{"formula": "Mn3(SeO3)3·H2O", "sg": "P-1", "measured": "Néel temperature = 15 K (roughly, by magnetic susceptibility and neutron diffraction), Curie-Weiss temperature = -52 K (from a fit above 100 K, by magnetic susceptibility)", "xc": "r2SCAN+U", "TN [K]": 8.4, "magnetic ordering temperature in the mean-field approximation [K]": 27, "TCW [K]": -41}
{"formula": "maricite NaFePO4", "measured": "Néel temperature = 50 K (olivine, specific heat)", "xc": "r2SCAN+U", "TN [K]": 24, "magnetic ordering temperature in the mean-field approximation [K]": 37, "TCW [K]": -53, "spin-wave bandwidth [meV]": 5.5, "largest spin-wave velocity [km s⁻¹]": 1.8}
{"formula": "monoclinic RbLiMnBr4", "sg": "P21/m, #11", "xc": "r2SCAN+U+rVV10", "TN [K]": 7.2, "magnetic ordering temperature in the mean-field approximation [K]": 11, "TCW [K]": -13, "spin-wave bandwidth [meV]": 1.2, "largest spin-wave velocity [km s⁻¹]": 0.61}
{"formula": "triclinic CuIn2GeO6", "sg": "P1, #1", "xc": "r2SCAN+U", "TN [K]": 3.7, "magnetic ordering temperature in the mean-field approximation [K]": 4.8, "TCW [K]": -0.59, "spin-wave bandwidth [meV]": 3.2, "largest spin-wave velocity [km s⁻¹]": 1.2, "slowest magnon speed [km s⁻¹]": 0.53}
{"formula": "monoclinic Rb2K3OsO6", "sg": "C2/m, #12", "xc": "r²SCAN", "TN [K]": 31, "magnetic ordering temperature in the mean-field approximation [K]": 44, "TCW [K]": 6.1, "spin-wave bandwidth [meV]": 36, "largest spin-wave velocity [km s⁻¹]": 11, "slowest magnon speed [km s⁻¹]": 4.3}
{"formula": "tetragonal Sr3Cu2O4Cl2", "sg": "I4/mmm, #139", "xc": "r²SCAN", "TN [K]": 207, "magnetic ordering temperature in the mean-field approximation [K]": 378, "TCW [K]": -311, "spin-wave bandwidth [meV]": 505, "largest spin-wave velocity [km s⁻¹]": 150}
{"formula": "monoclinic NH4Co(HCO2)Cl2", "sg": "C2/c, #15", "xc": "r2SCAN+U+rVV10", "TN [K]": 2.5, "magnetic ordering temperature in the mean-field approximation [K]": 12, "TCW [K]": -17, "spin-wave bandwidth [meV]": 2.0, "largest spin-wave velocity [km s⁻¹]": 0.94, "slowest magnon speed [km s⁻¹]": 0.20}
{"formula": "monoclinic Sr2MnSn2O8", "sg": "C2/m, #12", "xc": "r2SCAN+U", "TN [K]": 4.2, "magnetic ordering temperature in the mean-field approximation [K]": 20, "TCW [K]": -19, "spin-wave bandwidth [meV]": 3.4, "largest spin-wave velocity [km s⁻¹]": 2.6}
{"formula": "tetragonal ScZr2Co2", "sg": "P4/mbm, #127", "xc": "r²SCAN", "TN [K]": 462, "magnetic ordering temperature in the mean-field approximation [K]": 553, "TCW [K]": -121, "spin-wave bandwidth [meV]": 477, "slowest magnon speed [km s⁻¹]": 110}
{"formula": "triclinic LiMnO(AsO4)", "sg": "P-1, #2", "xc": "r2SCAN+U", "TN [K]": 31, "magnetic ordering temperature in the mean-field approximation [K]": 100, "TCW [K]": -64}
{"formula": "triclinic CuZn2WO6", "sg": "P1, #1", "xc": "r2SCAN+U", "TN [K]": 8.9, "magnetic ordering temperature in the mean-field approximation [K]": 13, "TCW [K]": -5.2, "spin-wave bandwidth [meV]": 8.7, "largest spin-wave velocity [km s⁻¹]": 4.7, "slowest magnon speed [km s⁻¹]": 0.72}
{"formula": "Sc3Te", "sg": "Pnma", "xc": "r²SCAN", "TN [K]": 93, "magnetic ordering temperature in the mean-field approximation [K]": 121, "TCW [K]": 31, "spin-wave bandwidth [meV]": 248, "largest spin-wave velocity [km s⁻¹]": 50}
{"formula": "orthorhombic Zr2Co2Si", "sg": "Cmmm, #65", "xc": "r²SCAN", "TN [K]": 452, "magnetic ordering temperature in the mean-field approximation [K]": 600, "TCW [K]": 171}
{"formula": "tetragonal Sc4In", "sg": "I4/mmm, #139", "xc": "r²SCAN", "TN [K]": 235, "magnetic ordering temperature in the mean-field approximation [K]": 584, "TCW [K]": 498}
{"formula": "rhombohedral LiTaMo2O6", "sg": "R3, #146", "xc": "r2SCAN+U", "TN [K]": 68, "magnetic ordering temperature in the mean-field approximation [K]": 97, "TCW [K]": -72, "spin-wave bandwidth [meV]": 19, "largest spin-wave velocity [km s⁻¹]": 5.4}
{"formula": "monoclinic Cu3In2(PO4)4", "sg": "P21/c, #14", "xc": "r2SCAN+U", "TN [K]": 13, "magnetic ordering temperature in the mean-field approximation [K]": 24, "TCW [K]": -13, "spin-wave bandwidth [meV]": 14, "largest spin-wave velocity [km s⁻¹]": 4.4, "slowest magnon speed [km s⁻¹]": 1.6}